Phosphorus's first ionization energy is 10.49 eV.

What is the first ionization energy of sulfur? It is 10.36 eV.

The first ionization energy of the chlorine atom is 12.97 eV.

Tables give the first ionization energy of argon as 15.76 eV.